First-principles data

When V3S2 (I4/mmm, #139) is calculated with HSE06+D3(BJ) (remark: doubtful: it relaxed to a cell whose proportions differ from the given one's by over 8%), the volume per atom is 13 Å³ per atom.
We ran r²SCAN+rVV10 on kurnakovite (MgB3O3(OH)5·5H2O) and found that its volume per atom is 8 Å³ per atom.
When PbSe2 (lead diselenide) (I4/mcm, #140) is calculated with LAK, the volume per atom is 29 Å³ per atom.
When CsGdZnTe3 (Cmcm, #63) is calculated with DFT-PBEsol, the volume per atom is 35 Å³ per atom. Experiment gives it a volume of 35.98 Å³/atom (153 K, diffraction).